r²SCAN+rVV10 run on Ag1 Ge2 Sn1 Te4 [P2/m, No. 10] finished: formation energy from the elements = -0.09 eV per atom
r2SCAN run on Mg2 S1 Sb1 [R-3m, No. 166] finished: shortest Mg–S distance = 2.62 Å, shortest Mg–Sb distance = 2.96 Å
PBEsol run on As1 Cr1 Pt5 [P4/mmm, No. 123] finished: lattice parameter along the a axis = 3.901 Å, unit cell dimension c = 7.105 Å, volumetric mass density = 16.93 g/cc, average nearest-neighbor distance ⟨d_NN⟩ = 2.595 Å
r²SCAN+rVV10 run on ScAlN2(110) (Pmc2_1) [wurtzite (10-10)] on CoF2(110) (P4_2/mnm) finished: ideal work of separation (W_sep) = 1.63 J m⁻², minimum interfacial distance = 1.80 Å, interfacial dipole energy = -1.21 eV
r²SCAN+U+rVV10 run on FeH10C8O12 [P-1, No. 2] finished: Curie-Weiss temperature θ_CW = -0.60 K
r²SCAN+rVV10 run on Fr2 Ni1 S4 V1 [Fddd, No. 70] finished: magnetic moment per atom = 0.00 Bohr magnetons per atom
PBEsol run on Ba2 Fe2 H2 O1 Se2 [I4/mmm, No. 139] finished: lowest optical-branch frequency at the BZ center (negative for an imaginary mode) = 69.64 cm⁻¹
r2SCAN run on Mg1 Pd1 Sn1 [Pnma, No. 62] finished: ε″ (interband, 0.5 eV) = 54, ε″ (interband, 0.75 eV) = 55, ε″ (interband, 1 eV) = 42, ε″ (interband, 1.25 eV) = 34, ε″ (interband, 1.5 eV) = 25, ε″ (interband, 2 eV) = 13
r2SCAN run on Al1 O6 Ta1 Ti1 [P-31c, No. 163] finished: electric field gradient V_zz at Al = 0.176 ×10²¹ V/m², asymmetry parameter of the electric field gradient at Al = 0.00, magnitude of the Al quadrupole coupling constant = 0.623 MHz, highest Al NQR frequency = 0.187 MHz, electric field gradient V_zz at Ti = 1.81 ×10²¹ V/m², asymmetry parameter of the electric field gradient at Ti = 0.00
rVV10 run on Ga1 In3 S1 Se3 [R3m, No. 160], 1 GPa finished: lowest optical-branch frequency at the BZ center (negative for an imaginary mode) = 22.44 cm⁻¹
r2SCAN run on As7 Cu9 Mn3 Pr2 [P-6, No. 174] finished: formation energy from the elements = -0.46 eV per atom
r2SCAN run on Ba3Ta2O8 [R-3m] finished: stiffness matrix element C11 = 98.9 GPa, stiffness matrix element C12 = 43.8 GPa, stiffness matrix element C13 = 61.4 GPa, stiffness matrix element C33 = 183 GPa, stiffness matrix element C44 = 23.4 GPa, stiffness matrix element C14 = -5.0 GPa
r²SCAN+rVV10 run on C6H14N2 [P21/c] finished: energy above the convex hull = 122 meV per atom, atomisation energy per atom = 4.15 eV per atom, volumetric mass density = 1.15 g/cc
LAK run on scheelite-type PbWO4 [I4_1/a, No. 88], geometry optimized with r2SCAN finished: computed energy gap = 3.88 eV; vs experimental value: optical gap = 4.3 eV (exciton peak from polarized reflectivity)
r²SCAN+rVV10 run on BiSbTe3 [R-3m], random alloy finished: average Bi–Te nearest-neighbor distance = 3.15 Å, average Sb–Te nearest-neighbor distance = 3.10 Å
r2SCAN run on Ca1 La1 Rh4 Sn2 [P-6m2, No. 187] finished: intraband plasma frequency = 3.78 eV, rms electron group velocity at E_F = 4.45 ×10⁵ m/s, product of resistivity and mean free path = 16.4 ×10⁻¹⁶ Ω m², smallest principal plasma frequency = 2.56 eV, maximum plasma frequency = 4.26 eV, ρλ along the most favorable axis = 13.7 ×10⁻¹⁶ Ω m²
r2SCAN run on Ag3 Rh1 Sc4 [P4/mmm, No. 123] finished: volume-specific absorption cross-section σ_abs/V of a small sphere in H₂O (400–700 nm) = 26 μm²/μm³, volume-specific absorption cross-section σ_abs/V of a small sphere in H₂O (700–1350 nm) = 9.9 μm²/μm³
HSE06 run on Cr2 O6 V1 Zn1 [P1, No. 1] finished: maximum absolute site-projected moment within Cr spheres = 2.46 μ_B, maximum absolute site-projected moment within V spheres = 0.81 μ_B
PBEsol+DMFT at 600 K with a fixed double counting run on FePd [I41/amd], double counting: fixed, bands: pbesol, kelvin: 600 finished: proportion of states on the magnetic ions at the poorer edge of the DMFT band gap, defined as 0 if the gap is absent or set by a broad band = 0.00 %, average long-lived magnetic moment of the Fe atoms from DMFT = 2.75 μ_B
r²SCAN+rVV10 run on Tl2BiScS4 [P2/m] finished: Sc 3d orbital occupancy per atom = 1.6, S 3p orbital occupancy per atom = 4.7, occupied S 3p band center relative to the valence band maximum = -2.71 eV
PBEsol run on Cd4 Cs2 K1 P4 Rb1 [C2/m, No. 12] finished: harmonic average of the effective mass of holes over crystal directions = 0.080 mₑ, ΔE_mix vs. P-3m1 CsKCd2P2 and P-3m1 CsRbCd2P2 = 1.626 meV per atom
r2SCAN run on WN2 [P6422] finished: computed energy gap = 1.13 eV
r2SCAN run on V2MoPt [P4/mmm] finished: V-site μ_spin magnitude (incl. SOC) = 1.06 μ_B, Mo-site μ_spin magnitude (incl. SOC) = 0.62 μ_B, Pt-site μ_spin magnitude (incl. SOC) = 0.14 μ_B, total spin magnetic moment with spin-orbit coupling = 1.75 μB per formula unit
r2SCAN run on C1 N3 Sn4 Zr8 [P-3m1, No. 164] finished: ε_1 at 633 nm = 3.4, absorptive part ε_2 of the complex permittivity for 633 nm light = 17
r²SCAN+rVV10 run on beta-MgMoO4 [C2/m] finished: computed maximum gap around the Fermi energy = 4.084 eV, computed energy of the lowest unoccupied state relative to the highest occupied state = 4.084 eV; vs experimental value: optical gap = 4.97 eV (the energy at which the edge's Urbach tails converge, from 100 to 500 K, by optical absorption, on a single crystal)
r2SCAN run on Cu1 Pd1 Sr1 [Imma, No. 74] finished: magnitude of the Pd quadrupole coupling constant = 199 MHz, highest Pd NQR frequency = 58.8 MHz, electric field gradient V_zz at Cu = -5.32 ×10²¹ V/m², asymmetry parameter of the electric field gradient at Cu = 0.54, magnitude of the Cu quadrupole coupling constant = 28.3 MHz, highest Cu NQR frequency = 14.8 MHz
r2SCAN run on Pd2 Si1 Sm1 [Pnma, No. 62] finished: volumetric mass density = 8.99 g/cc, energy relative to competing phases = -15 meV per atom, electronic density of states at the Fermi level N(E_F) = 0.39 per eV per atom
r²SCAN+U+rVV10 run on Cl6 Co2 Mg1 [C2/m, No. 12] finished: electron effective mass along [010] = 12 mₑ
PET-OMat-S+D3(BJ) (machine-learned potential) run on Al2 Ga1 N5 Sc2 [I-4m2, No. 119] finished: bulk modulus = 169 GPa
r2SCAN run on cubic Mg2Ge finished: high-frequency edge of the phonon DOS = 344 cm⁻¹, highest zone-center longitudinal optical phonon frequency = 270 cm⁻¹, first moment of the normalized phonon density of states = 196 cm⁻¹, θ_D (from mean phonon frequency) = 376 K, largest phonon band gap = 0 cm⁻¹, zero-point energy (ZPE) = 36.5 meV per atom; vs experimental value: Debye temperature = 492 K (single crystal, from elastic constants)
r²SCAN with HSE06 band edges run on Ru1 Se2 [Pa-3, No. 205], H(i) finished: (+1/0) thermodynamic transition level above the valence band edge = 1.25 eV, (+1/0) thermodynamic transition level below the conduction band edge = 0.01 eV
r2SCAN run on B1 Co1 N1 Th1 [P4/nmm, No. 129] finished: Th-6d N(E_F) per eV per Th atom = 0.46, Th-5f N(E_F) per eV per Th atom = 0.23, Co-3d N(E_F) per eV per Co atom = 0.41, B-2p N(E_F) per eV per B atom = 0.12, N-2p N(E_F) per eV per N atom = 0.080